{"compound": "CaBiO2I", "space_group": "#65", "method": "r²SCAN+rVV10", "mass per unit volume [g/cm³]": 6.39, "ΔE vs. competing phases [meV atom⁻¹]": -69, "cohesive energy E_c [eV/atom]": 4.42}
{"compound": "diantimony triselenide", "space_group": "#62", "system": "2D form, 2L", "method": "DFT (LDA)", "cleavage energy [J m-2]": 0.4}
{"compound": "Ba2La3Sb3As", "space_group": "#193", "method": "DFT-r2SCAN", "remark": "the magnetic order is undecided", "largest site-resolved magnetic moment [Bohr magnetons]": 0.06, "μ_0M_s [T]": 0.03, "unsigned degree of spin polarisation at E_F [%]": 38, "FM stabilisation energy against the most favourable competing order [meV per magnetic atom]": 2}
{"compound": "LaAgAu2In4", "space_group": "#123", "method": "DFT-r2SCAN", "mass per unit volume [g/cm³]": 9.55, "cohesive energy E_c [eV/atom]": 3.36, "density of states at the Fermi level [per eV per atom]": 0.436}
{"compound": "Hf2ZrS6", "space_group": "#12", "system": "2D form, 2L", "method": "DFT-r2SCAN", "calculated bandgap energy [eV]": 1.4}
{"compound": "HoRhIrSi2", "space_group": "P4/nmm", "system": "interstitial H", "method": "DFT-PBEsol", "remark": "4f moments left out", "binding energy of a single interstitial H atom [eV]": -0.36, "relaxation volume Ω_rel of an interstitial hydrogen atom [Å³]": 1.8, "H-induced change in net cell magnetic moment (one atom added) [Bohr magnetons]": 0.00}
{"compound": "Ba2ZnTeO6", "space_group": "#166", "method": "r²SCAN+rVV10", "hole effective mass in the heaviest direction [m_0]": 2.90, "energy separation to the next band at the valence band maximum [eV]": 0.39, "minimum vertical separation between the two lowest conduction bands near the CBM [eV]": 1.66, "minimum splitting between the top two valence bands near the VBM [eV]": 0.00, "magnitude of the exchange splitting of the conduction band edge [eV]": 0.00, "absolute VBM offset between spin channels [eV]": 0.00}
{"compound": "HgFe2O4", "space_group": "Fd-3m", "method": "r²SCAN+U", "largest site-resolved magnetic moment [Bohr magnetons]": 4.01, "μ_0M_s [T]": 0.00, "FM stabilisation energy against the most favourable competing order [meV per magnetic atom]": -29}
{"compound": "ScAg2Ga", "space_group": "#225", "method": "DFT-PBEsol", "DOS near E_F (about ±0.2 eV) [states/eV per atom]": 0.364, "average v_F [10⁵ m/s]": 6.392, "Hill-averaged shear modulus G_H [GPa]": 21.34, "VRH-averaged elastic modulus E [GPa]": 59.97, "single-crystal elastic constant C11 [GPa]": 110.5, "single-crystal elastic constant C12 [GPa]": 103.1}
{"compound": "B2 ScAg", "space_group": "#221", "method": "DFT-PBEsol", "remark": "without LO-TO splitting", "highest Γ-point phonon frequency [1/cm]": 168}
{"compound": "alpha-tin(II) oxide", "space_group": "#129", "system": "2D form, number of layers: 1", "method": "DFT (LDA)", "cleavage energy [J m-2]": 0.5}
{"compound": "rocksalt strontium monosulfide", "system": "under an applied pressure of 2 GPa", "method": "DFT-r2SCAN", "calculated bandgap energy [eV]": 2.8, "experimental value": "SrS (rock salt, Fm-3m) at ambient pressure: band gap = 4.3 eV (indirect)"}
{"compound": "ScWRe", "space_group": "#74", "method": "DFT-r2SCAN", "lowest Drude plasma frequency in any crystal direction [eV]": 4.98, "largest principal plasma frequency [eV]": 5.11, "Fermi velocity (RMS average) [10⁵ m/s]": 5.64, "ρλ [10⁻¹⁶ Ω m²]": 11.5, "resistivity–mean free path product along the most favorable axis [10⁻¹⁶ Ω m²]": 11.3, "(ρλ)_max (worst axis) [10⁻¹⁶ Ω m²]": 11.8}
{"compound": "HfMoB2", "space_group": "#38", "system": "(113) surface plane", "method": "DFT-r2SCAN", "surface energy σ [J m-2]": 3.3}
{"compound": "ThGeTe", "space_group": "#129", "method": "DFT-PBE", "net magnetic moment μ [μB per atom]": 0.0}
{"compound": "CaYFe3O8", "space_group": "#1", "method": "DFT-r2SCAN", "net magnetic moment μ [μB per atom]": 0.0}
{"compound": "KBi2O4", "space_group": "R32", "method": "r²SCAN+rVV10", "mass per unit volume [g/cm³]": 5.94, "ΔE vs. competing phases [meV atom⁻¹]": 179, "cohesive energy E_c [eV/atom]": 3.71}
{"compound": "CdMn3O6", "space_group": "R3", "method": "r²SCAN+U", "mass per unit volume [g/cm³]": 5.74, "ΔE vs. competing phases [meV atom⁻¹]": 33}
{"compound": "tristrontium uranate", "space_group": "#146", "system": "temperature: 300", "method": "Boltzmann equation in PET-OMat, on a structure that the potential relaxed and DFT didn't", "MLIP-BTE ⟨κ_lat⟩ at 300 K [W/(m·K)]": 2.72, "phonon thermal conductivity in the direction of highest conductivity at 300 K from Boltzmann transport calculations with an ML potential [W/(m·K)]": 3.03, "smallest principal value of the MLIP-based BTE lattice thermal conductivity tensor at 300 K [W/(m·K)]": 2.08, "κ_L anisotropy (max/min) at 300 K from the phonon BTE with an ML potential": 1.46, "orientation-averaged phonon thermal conductivity at 300 K excluding phonon-isotope scattering (BTE with MLIP force constants) [W/(m·K)]": 2.72, "average phonon linewidth-to-frequency ratio at 300 K from the Boltzmann transport equation with a machine-learned interatomic potential [%]": 4.0}
{"compound": "Ga3AlP3As", "space_group": "#8", "system": "biaxially strained by -1.5% in the (010) plane", "method": "HSE06@PBE", "calculated smallest valence-to-conduction band gap at the same k-point [eV]": 2.290}
{"compound": "BaLaAu2Sb2", "space_group": "#164", "method": "DFT-PBEsol", "ΔE_f [eV/atom]": -0.9}
{"compound": "SiSn", "space_group": "#187", "method": "PW91", "remark": "doubtful: the gap is so narrow that the bands may be crossed or inverted", "calculated bandgap energy [eV]": 0.1}
{"compound": "α-sodium aluminum dioxide", "space_group": "#166", "method": "PBE0", "net magnetic moment μ [μB per atom]": 0.0}
{"compound": "K4Hg2I3Br5", "space_group": "#1", "method": "r²SCAN+rVV10", "cell volume per atom [A^3/atom]": 37}
{"compound": "sodium trichloride", "space_group": "#205", "method": "DFT-r2SCAN", "cell volume per atom [A^3/atom]": 25}
{"compound": "Cs2LiYF6", "space_group": "#225", "method": "an optimally tuned hybrid with spin-orbit coupling", "calculated bandgap energy [eV]": 12.2}
{"compound": "PtHg2", "space_group": "#123", "method": "DFT-PBEsol", "cell parameter a [angstrom]": 4.746, "unit cell dimension c [angstrom]": 2.927, "mass per unit volume [g/cm³]": 15.02, "mean nearest-neighbor separation [angstrom]": 2.788, "experimental value": "a = 4.687, c = 2.913 Å (diffraction), density = 15.6 g/cm³ (PtHg2 type, tetragonal, calculated from lattice parameters)"}
{"compound": "Mn2In2O7", "space_group": "#227", "method": "DFT-r2SCAN", "cell volume per atom [A^3/atom]": 10}
{"compound": "HfPtSi", "space_group": "#216", "method": "PET-OMat-S (machine-learned potential)", "cell volume per atom [A^3/atom]": 19, "experimental value": "HfPtSi (Pnma): volume = 15.91 Å³/atom (diffraction)"}
{"compound": "RbAgTe", "space_group": "#51", "method": "a calculation of effective masses (r²SCAN on HSE06+D3's structure, without spin-orbit coupling)", "mean hole effective mass m_h* [m_0]": 0.74, "m*_DOS,e [m_0]": 0.66, "minimum directional electron effective mass [m_0]": 0.22, "largest principal value of the conduction-band effective mass tensor [m_0]": 0.97, "vertical energy gap from the conduction band edge to the next band up [eV]": 0.57, "hole density-of-states effective mass [m_0]": 0.81}
{"compound": "NaMoF6", "space_group": "#225", "method": "DFT-r2SCAN", "ΔE_f [eV/atom]": -2.8}
{"compound": "Li3VO4", "space_group": "Imma", "system": "no spin", "method": "r²SCAN+U", "mass per unit volume [g/cm³]": 2.59}